Simulation summary

Compound & Symmetry & System & Method & Remark & Result & lab value \\
\hline
InS & C2/m & - & r²SCAN & - & cell volume per atom 25 Å³/atom & InS (Pnnm): volume = 23.29 Å³/atom (diffraction) \\
Ta2Ru3VN6 & P-6m2 & - & r²SCAN & - & cell volume per atom 10 Å³/atom & - \\
Cu3PS4 & Pmn21 & electrons & r2SCAN + spin-orbit coupling & - & peak thermoelectric power factor per relaxation time at 300 K 22 ×10¹⁰ W/(m K² s); peak thermoelectric power factor per relaxation time at 600 K 44 ×10¹⁰ W/(m K² s); peak thermoelectric power factor per relaxation time at 900 K 56 ×10¹⁰ W/(m K² s) & - \\
Li$_{2}$CoGeS$_{4}$ & Pc & - & r²SCAN & - & asymptotic Curie temperature -7.8 K & - \\
FrRuF$_{6}$ (11-20) surface & R-3m & film 4.1 angstroms in thickness & r2SCAN+SOC & - & surface EA 5.8 eV & - \\
La$_{2}$Pd$_{6}$AuB & C2/m & - & r²SCAN & - & CIE 1976 lightness 76; a* 2; CIELAB b* 4; C* value in CIELAB color space 4 & - \\
HgP$_{2}$ & P6$_{3}$/mmc & - & r²SCAN & doubtful: it includes the strain energy of another functional's geometry & enthalpy of formation 0.0 eV/atom & - \\
Ca$_{2}$ZnIn$_{3}$ & Pmm2 & - & r²SCAN & - & NN Zn–In separation 2.69 Å; first-neighbor distance r(In–In) 2.86 Å; NN Ca–In separation 3.25 Å; NN Ca–Zn separation 3.30 Å & - \\
CaEu$_{2}$SbO$_{6}$ & P2$_{1}$/c & 151Eu Mössbauer spectrum & r²SCAN & - & chemical isomer shift of europium with respect to EuF$_{3}$ -5.8 mm/s & - \\
HgTi2I6 & C2/m & - & r2SCAN+U+rVV10 shifted to the HSE06 gap & - & calculated optical absorption onset relative to E$_{g}$ 0.46 eV; energy at which direct absorption first reaches 10 per micrometre 2.60 eV; linear absorption coefficient (direct transitions, 589 nm) 8.7 per μm; ideal solar cell efficiency for a 0.5 μm thick absorber with direct absorption only 19.8 % & - \\
CsCeHg$_{2}$Br$_{8}$ & P-1 & - & r2SCAN+rVV10 & - & mean net atomic charge of Cs from Bader analysis 0.87 e; mean net atomic charge of Ce from Bader analysis 1.97 e; mean net atomic charge of Hg from Bader analysis 0.72 e; mean net atomic charge of Br from Bader analysis -0.53 e & - \\
Cu$_{3}$Sn & P6$_{3}$/mmc & - & r²SCAN & - & cell volume per atom 14 Å³/atom & Cu3Sn (Cmcm): volume = 14.28 Å³/atom (293 K, diffraction) \\
Cr2Se2ClI & Pmm2 & sheet, 2 layers & r2SCAN+rVV10 & - & energy of cleavage 0.3 J m⁻² & - \\
ZnMnN & R3m & - & r²SCAN & - & mean net atomic charge of Zn from Bader analysis 0.19 e; mean net atomic charge of Mn from Bader analysis 1.12 e; mean net atomic charge of N from Bader analysis -1.30 e & - \\
cubic Co$_{3}$O$_{4}$(100)/tetragonal MgSiAs$_{2}$(001) interface & - & - & r2SCAN+rVV10 with HSE06 band edges & - & valence band offset E$_{v}$(Co$_{3}$O$_{4}$) − E$_{v}$(MgSiAs$_{2}$) -1.08 eV; conduction band offset E$_{c}$(Co$_{3}$O$_{4}$) − E$_{c}$(MgSiAs$_{2}$) 0.36 eV & - \\
KGdTe$_{2}$O$_{8}$ & Cmcm & - & r²SCAN & - & K 3p PDOS per atom integrated over occupied states 6.0; occupied K 3p band centre relative to the VBM -10.93 eV; Gd 5d PDOS per atom integrated over occupied states 1.1; occupied Gd 5d band centre relative to the VBM -3.06 eV; Gd 4f PDOS per atom integrated over occupied states 7.1; occupied Gd 4f band centre relative to the VBM -2.50 eV & - \\